Simulation summary

Within r²SCAN+U, Li2MnP4O12 (space group Pnma) is found to have an antiferromagnetic-to-paramagnetic transition temperature of 0.84 K, a mean-field estimate of the ordering temperature of 1.8 K, a ΘCW of -2.2 K, a magnon bandwidth of 0.18 meV, a fastest spin-wave speed of 0.12 km/s and a slowest magnon speed of 0.05 km/s.
Within r²SCAN+U, KFe3(HPO4)2(H2PO4)F2 (space group C2/c, no. 15) is found to have an antiferromagnetic-to-paramagnetic transition temperature of 15 K, a mean-field estimate of the ordering temperature of 31 K, a ΘCW of -8.6 K, a magnon bandwidth of 6.3 meV, a fastest spin-wave speed of 1.1 km/s and a slowest magnon speed of 0.67 km/s.
Na3ReF8 (space group I4/mmm, no. 139) was studied in r2SCAN, where its antiferromagnetic-to-paramagnetic transition temperature equals 2.7 K, its mean-field estimate of the ordering temperature equals 6.2 K, its ΘCW equals -6.6 K, its magnon bandwidth equals 1.6 meV and its fastest spin-wave speed equals 0.92 km/s.
RbLi6OsO6 (space group R-3m, no. 166) was studied in r2SCAN, where its antiferromagnetic-to-paramagnetic transition temperature equals 31 K, its mean-field estimate of the ordering temperature equals 42 K, its ΘCW equals -37 K, its magnon bandwidth equals 7.6 meV and its fastest spin-wave speed equals 3.5 km/s.
Within r2SCAN, LiGdNiSn (space group F-43m, no. 216) is found to have an antiferromagnetic-to-paramagnetic transition temperature of 18 K, a mean-field estimate of the ordering temperature of 29 K, a ΘCW of -67 K, a magnon bandwidth of 3.9 meV, a fastest spin-wave speed of 2.2 km/s and a slowest magnon speed of 1.1 km/s.
Within r2SCAN, Ba2YFe3O8 (space group P4/mmm, no. 123) is found to have an antiferromagnetic-to-paramagnetic transition temperature of 715 K, a mean-field estimate of the ordering temperature of 1030 K, a ΘCW of -1050 K, a magnon bandwidth of 124 meV, a fastest spin-wave speed of 41 km/s and a slowest magnon speed of 31 km/s. In experiments on Ba2YFe3O8 (P4/mmm), the Néel temperature is 660 K.
MgCrSF5 (space group P-1) was studied in r²SCAN+U, where its antiferromagnetic-to-paramagnetic transition temperature equals 24 K, its mean-field estimate of the ordering temperature equals 69 K and its ΘCW equals -58 K.
ScZr3Ti2 (space group P-62m) was studied in r2SCAN (remark: The state that began with all its spins parallel has lost its moments, and lies 25 meV per spin above this order in r2SCAN, which is far less than parallel spins do in the model. So its spins don't follow the model, and none of these values can be relied on), where its antiferromagnetic-to-paramagnetic transition temperature equals 537 K, its mean-field estimate of the ordering temperature equals 747 K, its magnon bandwidth equals 595 meV and its fastest spin-wave speed equals 170 km/s.
Ca2MnTiO6 (space group P2_1/c, no. 14) was studied in r²SCAN+U, where its antiferromagnetic-to-paramagnetic transition temperature equals 9.5 K, its mean-field estimate of the ordering temperature equals 21 K, its ΘCW equals -58 K, its magnon bandwidth equals 6.9 meV and its fastest spin-wave speed equals 3.9 km/s.